DFT results

Within r²SCAN, Ru2 Y1 [P6₃/mmc] is found to have a volume of 17.6 Å³/atom.
B2 Lu1 Rh3 [P6/mmm] (spin polarization neglected) was studied in r²SCAN+rVV10, where its volume equals 12.8 Å³/atom.
Within r²SCAN, aluminium orthovanadate [P-1] is found to have a volume of 11.8 Å³/atom.
ordered Ge₀.₅Si₀.₅C [R3m] was studied in GGA-PBEsol, where its volume equals 11.6 Å³/atom.
α′-Ag₃In [Pm-3m] (at p = 2.5 GPa) was studied in PET-OMAD-S (machine-learned potential), where its volume equals 17.3 Å³/atom. As measured, Ag3In (Pm-3m) at ambient pressure has a volume of 17.79 Å³/atom (diffraction).
Within r²SCAN, Co2 O6 Ru1 Tl1 [P312] is found to have a volume of 14.1 Å³/atom.
Within r²SCAN, Al(N3)3 [R-3] is found to have a volume of 20.2 Å³/atom.
Li2Al5H [R-3m] was studied in r²SCAN, where its volume equals 14.1 Å³/atom.